[PET-OMAD-S (machine-learned potential)] Rb6TeSe2 (Immm): V/N = 44 Å³ per atom
[r²SCAN] KFe(CN2)2 (I-42d): maximal altermagnetic spin-splitting energy = 0.09 eV, energy of the lowest non-altermagnetic order relative to the lowest altermagnetic order = 88.7 meV per magnetic atom
[r²SCAN] cubic diamond (C): bulk modulus = 451 GPa [measured: bulk modulus = 442 GPa (cubic, 298 K)]
[PBEsol] HfO2 (P42/nmc), +2% biaxial strain in the (001) plane: one-third of the trace of the high-frequency dielectric tensor = 5.016, zero-frequency electronic refractive index (directional average) = 2.240, signed birefringence (n_ε − n_ω) = -0.158 [measured: unstrained HfO2 (phase not stated): electronic permittivity = 4 (from refractive index squared), refractive index = 1.95 (infrared)]
[PBEsol] MgZnSe2 (magnesium zinc selenide) (P3m1): m_e* = 0.13 m0
[PBEsol] rock-salt PbSe (Fm-3m), +3% uniaxial strain along [001]: V/N = 29 Å³ per atom [measured: unstrained PbSe (Fm-3m): volume = 28.67 Å³/atom (298 K, diffraction)]
[r²SCAN] CaAgSn (Pnma): V/N = 25 Å³ per atom
[r²SCAN] TaWC2 (tantalum tungsten carbide) (P-6m2): V/N = 11 Å³ per atom
[r²SCAN+rVV10] NICl (C2/m): calculated E_g^dir = 1.83 eV
[PBEsol] zinc blende CdSe, at p = 3 GPa: bulk modulus = 66 GPa [measured: CdSe (P63mc) at ambient pressure: bulk modulus = 53 GPa]
[SevenNet-0+D3(BJ) (machine-learned potential)] CdI2-type HfS2, isolated sheet, 1-layer: cleavage energy = 0.4 J/m^2
[PBEsol] rock salt ScN, at p = 2 GPa: V/N = 11 Å³ per atom [measured: ScN (Fm-3m) at ambient pressure: volume = 10.94 Å³/atom (diffraction)]
[HSE06] Rb2NiH6 (rubidium nickel hydride) (Fm-3m): calculated band gap = 4.6 eV
[MACE-MPA-0 (machine-learned potential)] B32 LiGa, -1% (001) biaxial strain: lowest ω_opt(Γ) (< 0 if imaginary) = 151.3 1/cm
[r²SCAN+D4] P4TeS4 (P-1): D_calc = 2.66 g/cm^3
[PBE] Dy3S3I2Br (C2/m): ΔE_f = -1.9 eV/atom